fcc Ni: calculated and measured properties

Lattice thermal conductivity at 300 K: calculated: r2SCAN meta-GGA 40 W/(m K) | measured: 0.91 W/(cm K), or 91 W/(m K) (thermal conductivity, fcc, 298 K)
Transverse speed of sound: calculated: PW91 3.188 km/s; WC 3.389 km/s; BEEF-vdW 3.19 km/s; r2SCAN meta-GGA 3.398 km/s; CHGNet 0.3.0 (machine-learned potential) 2.753 km/s; DFT (PBE) 3.248 km/s; PBE+D3 3.4 km/s; r2SCAN+D4 3.45 km/s; DFT-LDA 3.432 km/s; DFT (PBEsol) 3.386 km/s; vdW-DF-cx 3.37 km/s; rev-vdW-DF2 3.257 km/s; r2SCAN+D3 3.48 km/s; PET-OMat-S (machine-learned potential) 3.207 km/s | measured: 2.96 km/s (293 K, isotropic solid); 3 km/s (isotropic)
Density: calculated: DFT-LDA 9.714 g/cm³; DFT (PBE) 8.957 g/cm³; DFT (PBEsol) 9.389 g/cm³; r2SCAN meta-GGA 9.26 g/cm³; revTPSS 9.43 g/cm³; r2SCAN+rVV10 9.36 g/cm³; derived from the RPA on the volume (on r2SCAN's orbitals) 8.92 g/cm³ | measured: 8.9 g/cm³ (cubic, 293 K)
Heat capacity at 300 K: calculated: r2SCAN meta-GGA 24.2 J/(K mol Ni) | measured: 25.8 J/(mol K) (heat capacity, fcc, 298 K); 26 J/(mol K) (heat capacity, fcc, 293 K); 27 J/(mol K) (heat capacity, electroformed); 26.1 J/(mol K) (heat capacity, at STP)
C11: calculated: vdW-DF-cx 303.8 GPa; CHGNet 0.3.0 (machine-learned potential) 268.6 GPa; optB88-vdW 274.5 GPa; r2SCAN+rVV10 317.9 GPa; vdW-DF3-opt2 294 GPa; r2SCAN meta-GGA 310.3 GPa; SCAN 346.6 GPa; LAK 296.2 GPa; PBE+D3 307 GPa; PBE+rVV10L 285.5 GPa; DFT (PBEsol) 317.5 GPa; DFT (PBE) 274.9 GPa; DFT-LDA 351.1 GPa; AM05 315.7 GPa | measured: 250 GPa (298 K); 261.2 GPa (0 K); 245 GPa (fcc); 250.8 GPa (fcc, single crystal, 300 K)
Band gap: calculated: r2SCAN+SOC 0.00 eV; r2SCAN+rVV10 0.00 eV; LDA (VWN) 0.00 eV; SCAN 0.00 eV; BLYP 0.00 eV; HSE06 hybrid DFT 0.00 eV; DFT (PBEsol) 0.00 eV; revPBE 0.00 eV; WC+SOC 0.00 eV; rSCAN 0.00 eV; GW (G0W0@PBEsol) 0.00 eV; r2SCAN meta-GGA 0.00 eV; DFT (PBE) 0.00 eV; DFT-LDA 0.00 eV | measured: 0 eV (a metal, no gap)